[r2SCAN] MgZr₄InN₂ in P6̄m2: E_form = -1.1 eV/atom
[r2SCAN] Zr₃Sn in I4̄: E_form = -0.4 eV/atom
[r²SCAN+rVV10] Na2MgHfTe4 in P2/m: E_form = -1.1 eV/atom
[optB86b-vdW] cubic cesium silver indium chloride: E_form = -1.6 eV/atom
[r²SCANh] gallium vanadate in P2/c: E_form = -2.3 eV/atom
[PET-OMat-S (machine-learned potential)] Fe₂Mn₃Pd₄ in C2/m (remark: not the ground state): E_form = 0.0 eV/atom
[r2SCAN] PtSi₂ in C2/m: E_form = -0.3 eV/atom
[rSCAN] NaLiTe in Pnma (remark: doubtful: it includes the strain energy of another functional's geometry): E_form = -1.2 eV/atom
[r2SCAN] RbPbSbCl₆ in P312: E_form = -1.4 eV/atom
[PBEsol] Cd4SeSPo2 in I-4: E_form = -0.4 eV/atom
[HSEsol] dysprosium arsenide in Fm3̄m: E_form = -1.8 eV/atom; vs expt.: formation enthalpy -78.1 kcal/mol (NaCl structure)
[HSE06] B19 MoIr (remark: doubtful: it includes the strain energy of another functional's geometry): E_form = -0.3 eV/atom
[r2SCAN] tellurium dioxide in Fm3̄m: E_form = -0.6 eV/atom; vs expt.: TeO2 (P43212): formation enthalpy -322.7 kJ/mol, or -1.115 eV/atom (298.15 K)
[r²SCAN+rVV10] RbTlAg2Cl5 in P4/mmm: E_form = -1.1 eV/atom
[B3LYP] strontiofluorite (strontium fluoride): E_form = -4.3 eV/atom; vs expt.: formation enthalpy -1216.3 kJ/mol (298 K)
[optB88-vdW] Heusler Mn₂VGa: E_form = -0.2 eV/atom
[LDA] Nb₅Ge in Cmmm: E_form = -0.2 eV/atom
[LDA] ZrCuIn in P6₃/mmc (remark: doubtful: it includes the strain energy of another functional's geometry): E_form = -0.3 eV/atom
[r²SCAN+rVV10] Sr₂As₃O₉I in P3̄: E_form = -2.0 eV/atom
[r2SCAN] Hf₄Nb₂Fe₇ in R3̄m: E_form = -0.1 eV/atom
[PBEsol] NaTlCdTe₂ in C2/m: E_form = -0.5 eV/atom
[r²SCAN+U] Na3Ca2UO6 in C2/m: E_form = -2.9 eV/atom
[mBEEF] Ti₃Ru in Cmcm: E_form = -0.4 eV/atom
[r2SCAN] Ce₂O₂(CN₂) in P3̄m1: E_form = -2.3 eV/atom
[r²SCAN+D3(BJ)] FeTaSe₃ in P2₁/m (remark: not the ground state): E_form = -0.7 eV/atom
[revTPSS] wurtzite beryllium oxide: E_form = -2.8 eV/atom; vs expt.: formation enthalpy -608 kJ/mol (wurtzite)
[r2SCAN] MgPd₅Zn₂ in I4/mmm: E_form = -0.6 eV/atom
[r2SCAN] Ba₃Al₅ in P6₃/mmc: E_form = -0.3 eV/atom
[r2SCAN] Ru2TaAl in P4/mmm: E_form = -0.8 eV/atom
[r²SCAN+D3(BJ)] ZrVTe₄ in P3̄m1, 1 + 1 superlattice: E_form = -0.7 eV/atom
[HSE06] rock-salt HfC in Fm-3m: E_form = -1.0 eV/atom; vs expt.: formation enthalpy -227 kJ/mol (298 K, combustion calorimetry)
[r²SCAN+D3(BJ)-ATM] MoCu₂Al in P6₃/mmc: E_form = 0.2 eV/atom